First-principles data

Crystal, Symmetry, Case, Theory, Result, experiment
YCu4Si3, P4/mmm, -, r2SCAN with the coupling to phonons, "r2SCAN electronic specific heat coefficient γ, including any spin-orbit correction 7.39 mJ/(mol K²)", -
Hf2FeP, P21/m, -, r²SCAN, elastic stiffness C46 15.6 GPa, -
Pd7AgSb2, I4/mmm, 121Sb Mössbauer resonance, r²SCAN, Sb IS vs. InSb 1.41 mm/s; Sb quadrupole coupling constant 3.49 mm/s; main component V_zz of the EFG tensor at Sb -7.96 ×10²¹ V/m²; asymmetry parameter of the electric field gradient at Sb 0.00, -
Ni3Pd7, C2/m, -, HSE, theoretical bandgap 0.00 eV, -
LaCu7Zn5, Imm2, -, r²SCAN, real part of the dielectric constant at a wavelength of 633 nm -15; imaginary dielectric function ε_2(633 nm) 14, -
CaY2Cu2, P4/mbm, -, r²SCAN, "CIELAB lightness L* 82; CIELAB a* (+ red, − green) -2; b* coordinate in CIELAB colour space 16; CIELAB chroma 16", -
ordered GdI0.5Cl2.5, Pm, -, r2SCAN+rVV10, valence band edge splitting ΔE_v between spin channels 0.02 eV; opposite-spin conduction band edge above the CBM 0.62 eV, -
pyrochlore Tl2Mn2O7, -, -, r2SCAN+U, energy above the convex hull 0.0 meV/atom; volumetric mass density 8.58 g/cm³; E_form (SOC) -1.407 eV atom⁻¹, -
CaLa2PdO6, P2_1/c, 300 K, r²SCAN, grain-interior phonon thermal conductivity parallel to a at 100 nm grain size 2.3 W/(m K); grain-interior phonon thermal conductivity parallel to b at 100 nm grain size 2.1 W/(m K); intragrain lattice thermal conductivity along c for a grain size of 100 nm 2.3 W/(m K), -
Sc3BSe6, Cmc2_1, -, r2SCAN shifted to the HSE06 gap, theoretical absorption onset energy minus bandgap 0.21 eV; energy at which direct absorption first reaches 10 per micrometre 2.66 eV; coefficient of direct absorption for 589 nm light 0.90 per μm; photovoltaic efficiency limit of a 0.5 μm film from direct optical transitions 19.0 %, -
Zn3PI3, Pm, -, PET-OMAD-S (machine-learned potential), E_form -0.53 eV atom⁻¹, -
HfAu4Zn2, R-3m, -, r²SCAN, NN Au–Zn separation 2.61 Å; NN Hf–Au separation 2.80 Å, -
Sb, Fm-3m, -, SevenNet-l3i5 (machine-learned potential), volume per atom 27.4 A^3/atom, volume = 24.49 Å³/atom (diffraction)
CuInPb2, I4/mcm, -, r²SCAN, net magnetic moment μ 0.00 μB per atom, -
Ti2Co2Pt, Cmcm, -, r²SCAN, Fermi-level DOS projected onto Ti 3d orbitals (per eV per Ti atom) 0.45; Fermi-level DOS projected onto Co 3d orbitals (per eV per Co atom) 0.32; Fermi-level DOS projected onto Pt 5d orbitals (per eV per Pt atom) 0.18, -
MgNiO2, P4/mmm, -, "HSE06, on the structure from r2SCAN+U, of the electrons alone, at long wavelengths", refractive index (RI) 2.020; birefringence δ 0.006, -